Computed values

| Formula | Space group | System | Method | Remark | Calculated band-gap energy [eV] | experiment |
|---|---|---|---|---|---|---|
| monoclinic NaCuCoO$_{4}$ | P2/m, No. 10 | - | r2SCAN+U | - | 0.00 | - |
| tetragonal Ag$_{2}$InGaSe$_{4}$ | I-4, No. 82 | - | HSE06+D3 | - | 1.26 | AgGa0.5In0.5Se2 (alloy, I-42d): band gap 1.4 eV (optical transmission edge) |
| monoclinic TlAcMnSe$_{3}$ | P2$_{1}$/m, No. 11 | - | r2SCAN+rVV10 | - | 1.88 | - |
| orthorhombic LaIrAg | Imma, No. 74 | in the unit cell of LaIrCu | r2SCAN | - | 0.00 | - |
| ScAlO3 perovskite | Pnma | - | QSGW | - | 9.05 | - |
| triclinic C$_{16}$H$_{12}$CoN$_{8}$ | P-1, No. 2 | - | HSE06 | - | 3.36 | - |
| BaNdAgS3 | Cmcm | - | HSE06 | 4f levels left out | 2.43 | - |
| triclinic GdSc$_{5}$TeO$_{12}$ | P1, No. 1 | - | HSE06 | - | 5.32 | - |
| monoclinic YInCu$_{2}$Te$_{4}$ | P2/m, No. 10 | - | AM05 | - | 0.00 | - |
| MgRuPtSn | Pmmm | - | r2SCAN | - | 0.00 | - |
| trigonal ZnAgCu | P3m1, No. 156 | - | HSEsol+SOC | - | 0.00 | - |
| cubic Sc$_{12}$Co$_{6}$Bi | Im-3, No. 204 | - | r2SCAN | - | 0.00 | - |
| tetragonal RbPuS$_{4}$ | P4/nbm, No. 125 | - | HSE06 | - | 2.09 | - |
| Cd3SeTe2 | C2/c | - | PBEsol | - | 0.00 | - |
| tetragonal K$_{2}$Zn$_{6}$O$_{7}$ | P4$_{2}$/mnm, No. 136 | - | HSE06 | - | 2.56 | - |
| tetragonal CaMnFeAs$_{2}$ | I-4m2, No. 119 | - | r2SCAN | - | 0.00 | - |